Experimental results

| compound | unit cell volume, experimental |
|---|---|
| Na2CrF4 (P21/c, 14 atoms per cell, diffraction) | 180.9 Å³, or 12.92 Å³ per atom |
| NaMgF3 (Pnma, Z = 4, 175 K, diffraction) | 224 Å³, or 11.20 Å³ per atom |
| BiClO (P4/nmm, Z = 2, diffraction) | 111.1 Å³, or 18.52 Å³ per atom |
| Rb2NaCuF6 (cubic elpasolite, Fm-3m, Z = 4) | 586 Å³, or 14.65 Å³ per atom |
| H11C5SN3 (P21/c, Z = 4, 220 K, diffraction) | 769.3 Å³, or 9.62 Å³ per atom |
| Se (grey hexagonal, P3121, 3 atoms per cell) | 81.85 Å³, or 27.28 Å³ per atom |
| NaC6O3N3H15Br (P31c, Z = 2, 153 K, diffraction) | 499.1 Å³, or 8.61 Å³ per atom |
| MnSnTeO6 (chiral trigonal, MnSb2O6 type, P321, 27 atoms per cell, 15 K, neutron powder diffraction) | 319 Å³, or 11.82 Å³ per atom |
| CrCl3 (BiI3 type, R-3, hexagonal axes, 24 atoms per cell, 225 K) | 530 Å³, or 22.08 Å³ per atom |
| PtCCl2O (P42/m, 20 atoms per cell, diffraction) | 440.8 Å³, or 22.04 Å³ per atom |
| LiNbGeO5 (Pnma, 32 atoms per cell) | 391.3 Å³, or 12.23 Å³ per atom |
| Zr5Al3 (Mn5Si3 type, P63/mcm, Z = 2) | 330.7 Å³, or 20.67 Å³ per atom |
| Cr2Al (C11b, I4/mmm, Z = 2) | 78.06 Å³, or 13.01 Å³ per atom |
| Zr3Au (Pm-3n, Z = 2, diffraction) | 165.1 Å³, or 20.64 Å³ per atom |
| UH6Br2O5 (P21/c, 56 atoms per cell, 193 K, diffraction) | 815.1 Å³, or 14.55 Å³ per atom |
| LiEu4C3I3N6 (P63/mmc, 34 atoms per cell, 293 K, diffraction) | 671.2 Å³, or 19.74 Å³ per atom |